DFT results

| crystal | symmetry | system | method | result | expt. |
|---|---|---|---|---|---|
| BeO | F-43m | - | r2SCAN meta-GGA | clamped-ion permittivity ε$_∞$ computed with the r2SCAN functional 2.96 | BeO (alpha, P63mc): electronic permittivity = 3 (300 K, approximate) |
| Ba2 Cd1 Se3 | Pnma | - | r2SCAN+rVV10 | volume 31.0 Å³ per atom | volume = 30.79 Å³/atom (diffraction) |
| In1 N2 Ti1 | P4/mmm | - | DFT (PBEsol) | theoretical electronic band gap 0.00 eV | - |
| NiAuBi2 | P-3m1 | - | r2SCAN meta-GGA | density 12.45 g/cc; E$_{hull}$ (compound itself excluded from the hull) -4 meV per atom; E$_{coh}$ 3.17 eV per atom; DOS at the Fermi level 0.43 per eV per atom | - |
| ε-ZrH2 | I4/mmm | at 15 GPa | DFT-LDA | volume 8.0 Å³ per atom | ZrH2 (I4/mmm) at ambient pressure: volume = 9.13 Å³/atom (diffraction) |
| B2 Fe1 O4 | I$\bar{4}$2d | - | r2SCAN+U | density 3.58 g/cc; E$_{hull}$ (compound itself excluded from the hull) -3 meV per atom | - |
| Pb1 Sc1 | Fm$\bar{3}$m | - | r2SCAN+rVV10 | ΔH$_f$ -0.32 eV per atom | - |
| CrTaO4 | I41md | - | PBE+U | volume 11.2 Å³ per atom | - |